Calculated properties

r²SCAN+rVV10 gives Na2TbInCl6 [R3] a volume per atom of 27.6 Å³ per atom. r²SCAN+rVV10 predicts that PbSn7S8 [R3] has a volume per atom of 26.5 Å³ per atom. r²SCAN+U gives Th₃Ce₂O₉ [I4̄m2] a volume per atom of 15.8 Å³ per atom. Experimentally, Ba2NH (R-3m) has a volume of 23.97 Å³/atom (293 K, diffraction). r²SCANh gives Ba2NH [R-3m] a volume per atom of 24.0 Å³ per atom.